First-principles data

## half-Heusler RuNbSb (F-43m), vacancy on the Ru sublattice (VRu), in the growth limit that most favours this defect
r2SCAN with HSE06 band edges results
energy of formation for net charge +2 with the electron chemical potential at the VBM: 0.79 eV
energy of formation for net charge +1 with the electron chemical potential at the VBM: 1.79 eV
energy of formation for net charge 0 with the electron chemical potential at the VBM: 2.81 eV

## Ta3MnCa3N8 (R-3m)
DFT-r2SCAN results
maximum sphere-projected spin moment: 2.70 μB

## Ta7InO19 (P-6c2)
DFT-r2SCAN results
phonon contribution to the Helmholtz free energy (T = 50 K): 69 meV per atom
phonon contribution to the Helmholtz free energy (T = 100 K): 67 meV per atom
phonon contribution to the Helmholtz free energy (T = 200 K): 57 meV per atom
phonon contribution to the Helmholtz free energy (T = 298 K): 40 meV per atom
phonon contribution to the Helmholtz free energy (T = 600 K): -48 meV per atom
phonon contribution to the Helmholtz free energy (T = 1000 K): -220 meV per atom

## Ru2TbSi2 (I4/mmm)
DFT-r2SCAN results
dimensionless electron–phonon coupling (EPC) strength λ: 0.29
proportion of the total e-ph coupling strength λ carried by the three lowest-lying branches: 25 %
critical temperature for superconductivity with the 4f electrons treated as nonmagnetic: 0.00 K
anisotropic superconducting T_c neglecting 4f magnetic moments: 0.00 K
Sommerfeld constant γ including the electron-phonon factor (1 + λ): 6.2 mJ/(K² mol of formula units)
D(E_F) including both spins: 0.41 per eV per atom

## Th3CeCs4S8 (R-3m)
r2SCAN+rVV10 results
μ_0M_s: 0.037 T
spin polarisation at the Fermi level: 22 %

## NiPt2Ge (I4/mcm)
DFT-r2SCAN results
E_form: -0.28 eV/atom

## Ga6FeDy2 (Fm-3m)
DFT-r2SCAN results
remark: 4f moments left out
maximum magnetic moment on an individual atom: 2.35 μB
μ_0M_s: 0.16 T
unsigned degree of spin polarisation at E_F: 28 %
E(lowest non-FM order) − E(FM): 16 meV per magnetic atom

## HgGeSe(001) surface (P21/m), outermost layer half a layer of Hg, subsurface Hg
r2SCAN+rVV10 results
WF: 4.54 eV

## RbFr3Te2O8 (P-3m1)
DFT-r2SCAN results
atomic volume: 24.1 Å³/atom

## LaHfNO2 (Pmma), at 2.5 GPa
optB88-vdW results
theoretical direct gap E_g,dir: 1.373 eV
measured: LaHfNO2 (Pnma) at ambient pressure: band gap = 3.35 eV

## YLa3O6 (Ia-3)
DFT-HSE06 results
atomic volume: 17.4 Å³/atom

## SrCu2GeSe4 (Ama2), Cu vacancy, in the growth that favours it most
r2SCAN with HSE06 band edges results
formation energy for E_F in the middle of the band gap: -0.02 eV